Computed values

- Ag4NiF7 (P-1): r²SCAN+U principal component of the electric field gradient at the nickel site 2.17 ×10²¹ V/m², asymmetry parameter of the electric field gradient at Ni 0.76, magnitude of C_Q(Ni) 8.48 MHz, max. NQR freq. (Ni) 4.63 MHz
- cubic Laves phase Al₂Tb: r²SCAN (remark: 4f levels left out) calculated band gap E_g 0.00 eV
- CaPu2F7 (R-3m): HSE06 calculated band gap E_g 0.00 eV
- As₂Sn₃Te₆ (P-3, No. 147): r²SCAN+rVV10 ε′(633 nm) 14, Im(ε) at 633 nm 20
- fcc Cu, at 600 K: r²SCAN phonon frequency at which cumulative κ_lat reaches 50% of the total 137 cm^-1, phonon frequency at which cumulative κ_lat reaches 90% of the total 195 cm^-1
- CuMgRu₂Y₄ (R-3m, No. 166): r²SCAN unscreened Drude plasma energy 4.26 eV, smallest eigenvalue of the unscreened plasma frequency tensor 4.18 eV, lowest plasmon energy 11.98 eV, solar absorptance α_s (opaque) 45 %, visible light transmittance of a 10 nm film 29 %, spectral width of the hyperbolic regime 0.00 eV
- PtNi2Ga (P4/mmm): optB88-vdW electronic density of states near the Fermi level (within about 0.2 eV) 0.909 states/eV per atom, mean carrier speed at the Fermi energy 2.493 10⁵ m/s, spin polarization near E_F -35.39 %, maximum atom-resolved spin moment 0.314 Bohr magnetons
- CaLa₂Sn₅ (Cmcm, No. 63): r²SCAN DOS at E_F with SOC 0.44 per eV per atom
- Hg0.6875Cd0.3125Te/Hg0.375Cd0.625S0.3125Te0.6875 on CdTe(110): HSE06 + spin-orbit coupling CBM of Hg₀.₃₇₅Cd₀.₆₂₅S₀.₃₁₂₅Te₀.₆₈₇₅ relative to Hg₀.₆₈₇₅Cd₀.₃₁₂₅Te -0.0210 eV, VBM of Hg₀.₆₈₇₅Cd₀.₃₁₂₅Te relative to Hg₀.₃₇₅Cd₀.₆₂₅S₀.₃₁₂₅Te₀.₆₈₇₅ 0.261 eV, calculated E_g(Hg₀.₆₈₇₅Cd₀.₃₁₂₅Te) 0.107 eV, calculated E_g(Hg₀.₃₇₅Cd₀.₆₂₅S₀.₃₁₂₅Te₀.₆₈₇₅) 0.347 eV
- TbAuAl (Pnma): r²SCAN DOS at E_F 0.51 per eV per atom
- chalcopyrite AgGaSe₂(1 0 2) slab, outermost layer Se, subsurface Ag₂Ga₂Se₂, from the bulk band edges: HSE06 surface IP 6.02 eV
- CGaTi₃(1 0 0) slab (P4/mbm, No. 127), 8.7 Å film: HSE06 (remark: doubtful: it includes the strain energy of another functional's geometry) E_surf 2.46 J/m^2
- RhMnNi2Se8 (C2/m): PBEsol+DMFT (remark: not the ground state) largest long-lived d-shell local moment in the paramagnetic state 3.150 Bohr magnetons, largest instantaneous d-shell magnetic moment 3.393 Bohr magnetons
- SrMg3Si3 (Cmcm): r²SCAN principal component of the electric field gradient at the strontium site -1.43 ×10²¹ V/m², asymmetry parameter of the electric field gradient at Sr 0.59, magnitude of C_Q(Sr) 10.5 MHz, max. NQR freq. (Sr) 1.71 MHz
- Ca₃Pd (Pnma, No. 62): G0W0@r²SCAN inelastic lifetime τ of 2 eV electrons in the G0W0 approximation 3.6 fs, single-shot GW inelastic MFP of excited electrons at 2 eV 0.6 nm, single-shot GW inelastic MFP of excited electrons at 5 eV 0.1 nm, quasihole lifetime at 2 eV from one-shot GW 3.0 fs, G0W0 hole inelastic mean free path at 2 eV 1.1 nm
- Ba2Ni3As4 (Fmmm): r²SCAN bulk elastic modulus 43 GPa
- Hf₃N₆NbSc₂ (C2/m, No. 12): r²SCAN formation energy -1.93 eV per atom
- Ti5Al4 (P63/mcm): r²SCAN electronic density of states near the Fermi level (within about 0.4 eV) 0.777 states/eV per atom
- Ca₂InNi₂ (Cmmm, No. 65): r²SCAN magnitude of C_Q(Ni) 3.77 MHz, max. NQR freq. (Ni) 1.92 MHz, principal component of the electric field gradient at the indium site -14.9 ×10²¹ V/m², asymmetry parameter of the electric field gradient at In 0.19, magnitude of C_Q(In) 278 MHz, max. NQR freq. (In) 46.2 MHz
- B1 NSc: HSE06 volume 11.4 Å³/atom [observed: volume = 10.94 Å³/atom (diffraction)]
- Al₅NiPt₄ (P4/mmm, No. 123): GGA-PBEsol bulk elastic modulus 194 GPa
- NaCuSe (P4/nmm): r²SCAN r2SCAN band gap before spin-orbit correction 0.57 eV
- CrPdTi₂ (P4/mmm, No. 123): r²SCAN Curie point temperature 460 K, mean-field transition temperature T_MF 681 K, T_CW 681 K, magnon bandwidth 429 meV
- KAlH4 (Pnma): r²SCAN strongest IR peak position 697 cm^-1, integrated intensity of the strongest infrared absorption band 913 km/mol, sum of IR intensities 5115 km/mol, largest ω_LO among the polar modes 1849 cm^-1